Calculated properties

[HSE06 with spin–orbit coupling] Mg2HgZn2Se5 (space group I-4m2), electrons: thermopower S with 1e+18 carriers/cm³ at 900 K = -405 μV/K, thermopower S with 1e+19 carriers/cm³ at 900 K = -215 μV/K, thermopower S with 1e+20 carriers/cm³ at 900 K = -71 μV/K
[DFT-r2SCAN] calcium copper oxide (CaCu2O4) (space group I41/a): theoretical band gap = 0.97 eV
[DFT-r2SCAN] sodium indium sulfide (NaInS2) (space group R-3m): CBM effective mass = 0.44 mₑ
[DD-RSH-CAM] 14H-silicon carbide: theoretical band gap = 2.93 eV; vs measured: SiC (α, P63mc): band gap 3.1 eV (0 K)
[r2SCAN+rVV10] C16H11F3N2O3 (space group P-1): splitting of the top two valence bands = 0.01 eV
[r2SCAN with the coupling to phonons] zirconium titanium nitride (Zr2TiN) (space group Immm): electronic heat capacity coefficient calculated with r2SCAN, after any correction for spin-orbit interaction = 7.53 mJ/(mol K²)
[r2SCAN+rVV10] cesium zinc scandium bromide (CsZn2ScBr8) (space group R-3): convex hull distance ΔE_hull = 39 meV per atom, E_coh = 3.18 eV/atom, ρ = 4.33 g/cm^3
[DFT-r2SCAN] SrNbOsGa intermetallic (space group F-43m) (remark: without LO-TO splitting): maximum zone-center phonon frequency (no LO-TO splitting) = 215 1/cm
[r2SCAN+rVV10 with HSE06 band edges] B1 lead telluride, point defect O_Te: zero-phonon transition energy for hole capture by the q = -2 defect = 0.80 eV, E_rel (h⁺ capture at q = -2) = 0.39 eV, mean phonon energy Eph for capture of a hole by the -2 charge state = 10 meV, S (Huang–Rhys, lower bound) for h⁺ capture at q = -2 = 37.5, classical barrier height Eb for nonradiative h⁺ capture at q = -2 = 0.11 eV, free-to-bound emission peak (radiative hole capture, initial q = -2) = 0.41 eV
[r2SCAN with spin–orbit coupling] calcium tin sulfide (CaSnS2) (space group P21/m) (remark: The undoped crystal's own electrons and holes change the coefficient by 10 μV/K or more up to 10¹⁸ per cm³ at 900 K, and the second set's often at heavier doping and lower temperature too. Those values hang on the gap, and on giving electrons and holes the same relaxation time. r2SCAN usually makes a gap too narrow. HSE06 gives these bands a gap of 0.81 eV): Seebeck coefficient S of the undoped material in its most conductive direction at 300 K = 299 μV/K, Seebeck coefficient S of the undoped material in its most conductive direction at 600 K = 176 μV/K, Seebeck coefficient S of the undoped material in its most conductive direction at 900 K = 122 μV/K, Seebeck coefficient S of the undoped material at 300 K along the axis of second-highest conductivity = 192 μV/K, Seebeck coefficient S of the undoped material at 600 K along the axis of second-highest conductivity = 148 μV/K, Seebeck coefficient S of the undoped material at 900 K along the axis of second-highest conductivity = 122 μV/K
[DFT-HSE06] promethium copper sulfide (PmCu3S3) (space group R-3) (remark: 4f levels left out): theoretical smallest valence-to-conduction band separation at the same k-point = 2.32 eV
[DFT-r2SCAN] Cs2CO3 (space group P21/c): volume = 21.2 Å3/atom; vs measured: volume 21.21 Å³/atom (diffraction)
[r2SCAN shifted to the HSE06 gap with spin–orbit coupling] TlInPo2 (space group I4/mcm): index of refraction at 589 nm for light polarized perpendicular to the c-axis = 3.59, refractive index nc at 589 nm = 3.96
[DFT-r2SCAN] LuScSbTe (space group Pmma): ρ = 7.17 g/cm^3, decomposition energy ΔEd (compound minus competing phases) = 14 meV per atom, E_coh = 4.57 eV/atom, electronic density of states at the Fermi level N(EF) = 0.44 per eV per atom
[DFT-r2SCAN] Fe13Co3 intermetallic (space group Amm2): DOS(EF) = 0.45 per eV per atom
[r2SCAN+rVV10] 2H-molybdenum diselenide (space group P63/mmc): axial strain εa (%) at a volume strain of 1% = 0.13, percent change in lattice parameter c per 1% change in volume = 0.74